DFT results

ZnTe2O5 (space group Pbcn) by r2SCAN -> D_calc 5.68 g/cm^3, formation energy ΔE_cp relative to the most competing phases 25 meV atom⁻¹, cohesion energy 3.74 eV per atom
LiBO2 (space group P2_12_12_1, No. 19) by r2SCAN -> D_calc 2.87 g/cm^3, formation energy ΔE_cp relative to the most competing phases 8 meV atom⁻¹, cohesion energy 5.92 eV per atom; vs lab value: LiBO2 (P21/c): density = 2.223 g/cm³ (298 K)
spinel ZnGa2O4 by PBE -> magnetization M 0.00 μB per atom
Rh3Ga5 (space group P-1, No. 2) by r²SCAN+rVV10 -> D_calc 9.22 g/cm^3, formation energy ΔE_cp relative to the most competing phases -13 meV atom⁻¹, cohesion energy 4.72 eV per atom, density of states at the Fermi level 0.24 per eV per atom
Ag, pressure: 10 GPa by EAM (force field) -> mean atomic volume 15.8 Å³/atom; vs lab value: Ag (Fm-3m) at ambient pressure: volume = 17.06 Å³/atom (diffraction)
ThPb (space group I41/amd) by r²SCAN+rVV10 -> magnetization M 0.00 μB per atom
HgF2 (space group Fm-3m, No. 225), under uniaxial strain of -2.4% in the [111] direction by HSE06@PBE -> calculated energy gap 2.85 eV
NaAlSe2 (space group I-42d, No. 122) by HSE06 -> calculated minimum direct band gap 3.69 eV, D_calc 3.25 g/cm^3
TiVPd2Ga2 (space group P6_3/mmc, No. 194) by r2SCAN -> D_calc 8.20 g/cm^3, formation energy ΔE_cp relative to the most competing phases 35 meV atom⁻¹, cohesion energy 4.41 eV per atom, density of states at the Fermi level 0.60 per eV per atom
LiSmS2 (space group R-3m), interstitial H by the study of a defect (r²SCAN, against HSE06's band edges) -> defect formation energy at mid-gap under the most favorable growth conditions 1.12 eV
Pb2CdO2Cl2 (space group C2/m, No. 12) by r²SCAN+rVV10 -> mean atomic volume 21.4 Å³/atom
antiperovskite Mn3SnN (space group Pm-3m, No. 221) by r²SCAN, by a search for non-collinear orders -> total magnetic moment allowing for noncollinear order 0.00 μB per formula unit
rocksalt PbSe (space group Fm-3m, No. 225), under uniaxial strain of +1.5% in the [001] direction by SCAN -> mean atomic volume 29.4 Å³/atom; vs lab value: unstrained PbSe (Fm-3m): volume = 28.45 Å³/atom (120 K, diffraction)
rutile (TiO2) by PBEsol -> mean clamped-ion dielectric constant 7.957, polarization-averaged long-wavelength refractive index 2.821; vs lab value: electronic permittivity = 7.37 (rutile, weighted mean over directions), refractive index = 2.71 (rutile, average)
SiGe (space group P3m1), +2% uniaxial strain along [0001], other dimensions held by Tersoff (force field) -> lowest zone-centre optic mode frequency (negative when imaginary) 105.3 cm^-1
B2 ScAl (space group Pm-3m) by r2SCAN -> D_calc 3.12 g/cm^3, cohesion energy 4.28 eV per atom, density of states at the Fermi level 0.36 per eV per atom
GeO2 (space group P4_12_12, No. 92) by HSE06 -> calculated minimum direct band gap 5.43 eV; vs lab value: GeO2 (rutile, P42/mnm): optical gap = 5.35 eV (direct-allowed transition)
Y2Br3 (space group C2/m, No. 12) by r²SCAN+rVV10 -> D_calc 4.70 g/cm^3, formation energy ΔE_cp relative to the most competing phases -14 meV atom⁻¹, cohesion energy 4.39 eV per atom
Sr2GaSbO6 (space group I4/m) by r2SCAN -> electron DOS mass 0.30 m₀, lightest principal electron mass 0.28 m₀, heaviest principal electron mass 0.32 m₀, energy of the next band above the CBM at the same k-point, relative to the CBM 3.95 eV, DOS effective mass m_d* for holes 6.80 m₀, effective hole mass m_h* along the direction of smallest mass 1.05 m₀
Tm2O2S (space group P-3m1) by AMSET in r²SCAN with spin-orbit coupling -> Seebeck coefficient calculated with AMSET at 300 K and a hole concentration of 10¹⁹ cm⁻³ 314 μV K⁻¹
AgRh3 (space group Pm-3m) by PBE (remark: doubtful) -> N(E) within ~0.4 eV of E_F 1.674 states/eV per atom
AlB2N3 (space group I-4m2, No. 119), under biaxial strain of -0.5% in the (100) plane by LDA -> effective mass of electrons 0.43 m₀
Cu2CdTiSe4 (space group I-42m) by r²SCAN+rVV10 -> lowest Γ-point optical vibrational wavenumber 45 cm^-1, frequency of the highest optical mode at the Γ point (LO–TO splitting included) 349 cm^-1
KAlTe2 (space group I4/mcm, No. 140) by HSE06 -> calculated minimum direct band gap 2.54 eV